Simulation summary

We ran r2SCAN+rVV10 on BiIn2Se4I (Pnma, no. 62) and found that its Cv(50 K) is 96.8 J/(mol K), its Cv(100 K) is 155.2 J/(mol K), its Cv(200 K) is 185.6 J/(mol K), its Cv(298 K) is 192.8 J/(mol K), its Cv(600 K) is 197.6 J/(mol K) and its Cv(1000 K) is 199.2 J/(mol K).

When CH3KN2O (Pbca, no. 61) is calculated with r2SCAN+rVV10, the Cv(50 K) is 24.8 J/(mol K), the Cv(100 K) is 52.0 J/(mol K), the Cv(200 K) is 76.8 J/(mol K), the Cv(298 K) is 96.0 J/(mol K), the Cv(600 K) is 136.0 J/(mol K) and the Cv(1000 K) is 161.6 J/(mol K).

We ran r2SCAN+U on FeGaRuO6 (P-31c, no. 163) and found that its Cv(50 K) is 18.0 J/(mol K), its Cv(100 K) is 59.4 J/(mol K), its Cv(200 K) is 130.5 J/(mol K), its Cv(298 K) is 169.2 J/(mol K), its Cv(600 K) is 207.9 J/(mol K) and its Cv(1000 K) is 217.8 J/(mol K).

When Y2HfO5 (Cmcm, no. 63) is calculated with r²SCAN, the Cv(50 K) is 23.2 J/(mol K), the Cv(100 K) is 66.4 J/(mol K), the Cv(200 K) is 127.2 J/(mol K), the Cv(298 K) is 157.6 J/(mol K), the Cv(600 K) is 186.4 J/(mol K) and the Cv(1000 K) is 194.4 J/(mol K).

When Sr2O(CN2) (R-3m, no. 166) is calculated with r²SCAN, the Cv(50 K) is 25.2 J/(mol K), the Cv(100 K) is 63.0 J/(mol K), the Cv(200 K) is 99.6 J/(mol K), the Cv(298 K) is 114.6 J/(mol K), the Cv(600 K) is 132.6 J/(mol K) and the Cv(1000 K) is 141.0 J/(mol K).

When K2LiVO4 (C2/m) is calculated with r²SCAN, the Cv(50 K) is 39.2 J/(mol K), the Cv(100 K) is 83.2 J/(mol K), the Cv(200 K) is 131.2 J/(mol K), the Cv(298 K) is 156.0 J/(mol K), the Cv(600 K) is 184.8 J/(mol K) and the Cv(1000 K) is 193.6 J/(mol K).

We ran r²SCAN on PtIn6Ge2O9 (Fm-3m, no. 225) and found that its Cv(50 K) is 83 J/(mol K), its Cv(100 K) is 193 J/(mol K), its Cv(200 K) is 311 J/(mol K), its Cv(298 K) is 367 J/(mol K), its Cv(600 K) is 423 J/(mol K) and its Cv(1000 K) is 439 J/(mol K).

We ran r²SCAN on RbAlF4 (Pmmn, no. 59) and found that its Cv(50 K) is 29.4 J/(mol K), its Cv(100 K) is 60.6 J/(mol K), its Cv(200 K) is 100.8 J/(mol K), its Cv(298 K) is 121.2 J/(mol K), its Cv(600 K) is 141.0 J/(mol K) and its Cv(1000 K) is 146.4 J/(mol K).

When Sr4Ru3O10 (Cmce) is calculated with r²SCAN, the Cv(50 K) is 65 J/(mol K), the Cv(100 K) is 167 J/(mol K), the Cv(200 K) is 292 J/(mol K), the Cv(298 K) is 348 J/(mol K), the Cv(600 K) is 401 J/(mol K) and the Cv(1000 K) is 415 J/(mol K).

We ran r²SCAN on Mg2ZnWN4 (I-42m, no. 121) and found that its Cv(50 K) is 19.2 J/(mol K), its Cv(100 K) is 54.4 J/(mol K), its Cv(200 K) is 109.6 J/(mol K), its Cv(298 K) is 143.2 J/(mol K), its Cv(600 K) is 180.8 J/(mol K) and its Cv(1000 K) is 192.0 J/(mol K).

We ran r2SCAN+rVV10 on Cs2Ba3Cu2Sb2S10 (C2/m, no. 12) and found that its Cv(50 K) is 194 J/(mol K), its Cv(100 K) is 321 J/(mol K), its Cv(200 K) is 416 J/(mol K), its Cv(298 K) is 445 J/(mol K), its Cv(600 K) is 466 J/(mol K) and its Cv(1000 K) is 471 J/(mol K).

When KZnSb (P63/mmc) is calculated with r2SCAN+rVV10, the Cv(50 K) is 35.4 J/(mol K), the Cv(100 K) is 58.5 J/(mol K), the Cv(200 K) is 69.9 J/(mol K), the Cv(298 K) is 72.6 J/(mol K), the Cv(600 K) is 74.1 J/(mol K) and the Cv(1000 K) is 74.7 J/(mol K).

When Ti2GaC MAX phase is calculated with r²SCAN, the Cv(50 K) is 12.8 J/(mol K), the Cv(100 K) is 35.6 J/(mol K), the Cv(200 K) is 64.8 J/(mol K), the Cv(298 K) is 79.2 J/(mol K), the Cv(600 K) is 93.6 J/(mol K) and the Cv(1000 K) is 97.2 J/(mol K).

We ran r²SCAN on SrS2O7 (P-1) and found that its Cv(50 K) is 50 J/(mol K), its Cv(100 K) is 85 J/(mol K), its Cv(200 K) is 130 J/(mol K), its Cv(298 K) is 162 J/(mol K), its Cv(600 K) is 211 J/(mol K) and its Cv(1000 K) is 233 J/(mol K).

We ran r²SCAN on MgP2O6 (C2/c) and found that its Cv(50 K) is 16.2 J/(mol K), its Cv(100 K) is 49.5 J/(mol K), its Cv(200 K) is 104.4 J/(mol K), its Cv(298 K) is 138.6 J/(mol K), its Cv(600 K) is 189.0 J/(mol K) and its Cv(1000 K) is 209.7 J/(mol K).

When K2ThSeS2 (C2/m, no. 12) is calculated with r2SCAN+rVV10, the Cv(50 K) is 53.4 J/(mol K), the Cv(100 K) is 103.8 J/(mol K), the Cv(200 K) is 134.4 J/(mol K), the Cv(298 K) is 142.8 J/(mol K), the Cv(600 K) is 147.6 J/(mol K) and the Cv(1000 K) is 148.8 J/(mol K).

We ran r²SCAN on Na2ZnGe2S6 (Cc) and found that its Cv(50 K) is 75 J/(mol K), its Cv(100 K) is 151 J/(mol K), its Cv(200 K) is 222 J/(mol K), its Cv(298 K) is 248 J/(mol K), its Cv(600 K) is 267 J/(mol K) and its Cv(1000 K) is 272 J/(mol K).

When anorpiment (As2S3) is calculated with r2SCAN+rVV10, the Cv(50 K) is 36.5 J/(mol K), the Cv(100 K) is 67.5 J/(mol K), the Cv(200 K) is 100.5 J/(mol K), the Cv(298 K) is 112.0 J/(mol K), the Cv(600 K) is 121.5 J/(mol K) and the Cv(1000 K) is 123.5 J/(mol K). Experimentally, As2S3 (phase not stated) has a heat capacity of 116.3 J/(mol K) (298 K).

When LaGeSbO6 (P312, no. 149) is calculated with r²SCAN, the Cv(50 K) is 26.1 J/(mol K), the Cv(100 K) is 65.7 J/(mol K), the Cv(200 K) is 128.7 J/(mol K), the Cv(298 K) is 166.5 J/(mol K), the Cv(600 K) is 206.1 J/(mol K) and the Cv(1000 K) is 217.8 J/(mol K).

We ran r2SCAN+rVV10 on NaAlTe2 (I4/mcm, no. 140) and found that its Cv(50 K) is 46.8 J/(mol K), its Cv(100 K) is 71.6 J/(mol K), its Cv(200 K) is 89.2 J/(mol K), its Cv(298 K) is 94.4 J/(mol K), its Cv(600 K) is 98.4 J/(mol K) and its Cv(1000 K) is 99.2 J/(mol K).

When CaNb3O6 (Immm, no. 71) is calculated with r²SCAN, the Cv(50 K) is 19 J/(mol K), the Cv(100 K) is 71 J/(mol K), the Cv(200 K) is 153 J/(mol K), the Cv(298 K) is 194 J/(mol K), the Cv(600 K) is 233 J/(mol K) and the Cv(1000 K) is 243 J/(mol K).

When MgZnTe2 (Pmn21, no. 31) is calculated with r2SCAN+rVV10, the Cv(50 K) is 40.0 J/(mol K), the Cv(100 K) is 69.2 J/(mol K), the Cv(200 K) is 89.2 J/(mol K), the Cv(298 K) is 94.8 J/(mol K), the Cv(600 K) is 98.4 J/(mol K) and the Cv(1000 K) is 99.2 J/(mol K).

We ran r2SCAN+U on Y2NiPdO6 (P21/c, no. 14) and found that its Cv(50 K) is 24 J/(mol K), its Cv(100 K) is 76 J/(mol K), its Cv(200 K) is 154 J/(mol K), its Cv(298 K) is 195 J/(mol K), its Cv(600 K) is 233 J/(mol K) and its Cv(1000 K) is 243 J/(mol K).

When Rb2MoO3(SeO3) (Pnma, no. 62) is calculated with r²SCAN, the Cv(50 K) is 68 J/(mol K), the Cv(100 K) is 117 J/(mol K), the Cv(200 K) is 168 J/(mol K), the Cv(298 K) is 196 J/(mol K), the Cv(600 K) is 231 J/(mol K) and the Cv(1000 K) is 242 J/(mol K).

When Ag3AuSe2 (I4132) is calculated with r²SCAN, the Cv(50 K) is 91.2 J/(mol K), the Cv(100 K) is 126.6 J/(mol K), the Cv(200 K) is 142.8 J/(mol K), the Cv(298 K) is 146.4 J/(mol K), the Cv(600 K) is 148.8 J/(mol K) and the Cv(1000 K) is 149.4 J/(mol K).

When Ba3SeS2 (Immm, no. 71) is calculated with r2SCAN+rVV10, the Cv(50 K) is 66.6 J/(mol K), the Cv(100 K) is 115.2 J/(mol K), the Cv(200 K) is 139.2 J/(mol K), the Cv(298 K) is 144.6 J/(mol K), the Cv(600 K) is 148.2 J/(mol K) and the Cv(1000 K) is 149.4 J/(mol K).

We ran r²SCAN on CsCuC2 (P42/mmc) and found that its Cv(50 K) is 36.4 J/(mol K), its Cv(100 K) is 52.4 J/(mol K), its Cv(200 K) is 71.2 J/(mol K), its Cv(298 K) is 80.0 J/(mol K), its Cv(600 K) is 89.6 J/(mol K) and its Cv(1000 K) is 94.4 J/(mol K).

We ran r²SCAN on AlN (F-43m) and found that its Cv(50 K) is 0.8 J/(mol K), its Cv(100 K) is 5.4 J/(mol K), its Cv(200 K) is 19.0 J/(mol K), its Cv(298 K) is 29.6 J/(mol K), its Cv(600 K) is 43.0 J/(mol K) and its Cv(1000 K) is 47.2 J/(mol K). Experimentally, AlN (P63mc) has a heat capacity of 30.2 J/(mol K) (300 K, tabulated as constant-volume specific heat).

We ran r²SCAN on Th(HSO4)2(SO4) (P-1, no. 2) and found that its Cv(50 K) is 59 J/(mol K), its Cv(100 K) is 126 J/(mol K), its Cv(200 K) is 209 J/(mol K), its Cv(298 K) is 265 J/(mol K), its Cv(600 K) is 362 J/(mol K) and its Cv(1000 K) is 407 J/(mol K).

We ran r2SCAN+U on Cr2ReO6 (P42/mnm, no. 136) and found that its Cv(50 K) is 10.8 J/(mol K), its Cv(100 K) is 45.0 J/(mol K), its Cv(200 K) is 115.2 J/(mol K), its Cv(298 K) is 157.5 J/(mol K), its Cv(600 K) is 203.4 J/(mol K) and its Cv(1000 K) is 216.0 J/(mol K).

When hexagonal CePO4 is calculated with r2SCAN+U, the Cv(50 K) is 19.8 J/(mol K), the Cv(100 K) is 48.6 J/(mol K), the Cv(200 K) is 82.2 J/(mol K), the Cv(298 K) is 102.0 J/(mol K), the Cv(600 K) is 130.8 J/(mol K) and the Cv(1000 K) is 141.6 J/(mol K). In experiments on CePO4 (P21/c), the heat capacity is 106.4 J/(mol K) (298 K, calorimetry).

When Tb(OH)2Cl (P21/m, no. 11) is calculated with r2SCAN+rVV10, the Cv(50 K) is 18.0 J/(mol K), the Cv(100 K) is 44.4 J/(mol K), the Cv(200 K) is 80.4 J/(mol K), the Cv(298 K) is 100.2 J/(mol K), the Cv(600 K) is 122.4 J/(mol K) and the Cv(1000 K) is 131.4 J/(mol K).